DFT results

Task: estimate the r²SCAN result for ordered ScIn0.5Al0.5 (I4/mmm, #139).
Answer: maximum sphere-projected spin moment 0.33 μB

Q: What does r²SCAN give for Fr2NaCuF6 (Fm-3m, #225)?
A: The maximum sphere-projected spin moment is 1.21 μB.

Task: estimate the r²SCAN result for Zr2FeCu (P4/mmm, #123).
Answer: maximum sphere-projected spin moment 1.92 μB

Task: estimate the r²SCAN+rVV10 result for FrOsCl6 (C2/c, #15).
Answer: maximum sphere-projected spin moment 1.62 μB and energy difference E_non-AM − EAM between the most stable non-altermagnetic and altermagnetic orders -9.7 meV per magnetic atom

Task: estimate the r²SCAN+rVV10 result for CuCrTe4 (C2/m, #12).
Answer: maximum sphere-projected spin moment 3.06 μB

Task: estimate the r²SCAN result for Cs2U3OsO12 (R-3m, #166).
Answer: maximum sphere-projected spin moment 1.26 μB

Task: estimate the r²SCAN+U result for LiMnPO4 (lithium manganese(II) phosphate) (Cmcm, #63).
Answer: maximum sphere-projected spin moment 4.25 μB, mean spin-splitting energy over the uppermost 1 eV of the occupied bands 0.008 eV, splitting between spin-up and spin-down bands averaged over the bottom 1 eV of empty states 0.006 eV and energy difference E_non-AM − EAM between the most stable non-altermagnetic and altermagnetic orders 0.5 meV per magnetic atom
Measurements on LiMnPO4 (olivine, Pnma) find an ordered moment of 4.29 μB (for Mn).

Task: estimate the r²SCAN+U result for Pb(VO)2(PO4)2 (P2_1/c, #14).
Answer: maximum sphere-projected spin moment 0.73 μB and energy difference E_non-AM − EAM between the most stable non-altermagnetic and altermagnetic orders -1.3 meV per magnetic atom

Task: estimate the r²SCAN result for V6NS2 (C2/m, #12).
Answer: maximum sphere-projected spin moment 0.67 μB

Q: What does r²SCAN give for CaNiPt3B (Cmmm, #65)?
A: The maximum sphere-projected spin moment is 0.77 μB.

Q: What does r²SCAN give for V4C2SbAs (P-6m2, #187)?
A: The maximum sphere-projected spin moment is 0.66 μB.

Task: estimate the r²SCAN result for CaMnN3 (Cmcm, #63).
Answer: maximum sphere-projected spin moment 1.54 μB

Q: What does r²SCAN give for Sc3Co (P2_12_12_1, #19)?
A: The maximum sphere-projected spin moment is 0.38 μB, the mean spin-splitting energy over the uppermost 1 eV of the occupied bands is 0.016 eV, the splitting between spin-up and spin-down bands averaged over the bottom 1 eV of empty states is 0.012 eV, the maximum spin polarisation of the current is 6 % and the energy difference E_non-AM − EAM between the most stable non-altermagnetic and altermagnetic orders is 1.6 meV per magnetic atom.

Q: What does r²SCAN give for Ca2NiFeN2 (Pmmm, #47)?
A: The maximum sphere-projected spin moment is 2.27 μB.

Task: estimate the r²SCAN result for Sr2Mn2O4Se (Pnma).
Answer: maximum sphere-projected spin moment 3.09 μB and energy difference E_non-AM − EAM between the most stable non-altermagnetic and altermagnetic orders -40 meV per magnetic atom

Task: estimate the r²SCAN+U result for CoAlW2O8 (P-1, #2).
Answer: maximum sphere-projected spin moment 2.52 μB